MoOCl2 in C2/m / PBE+D3 / unit-cell edge length a: 12.909 Å / lattice parameter b: 3.769 Å / length of lattice vector c: 6.507 Å / angle between the a and c axes: 105.53 degrees [experiment: a = 12.721, b = 3.755, c = 6.524 Å (monoclinic NbOCl2-type layered, on the paper's own axes)]
Ba2GeN2 in Cmce / r2SCAN / compression modulus: 51 GPa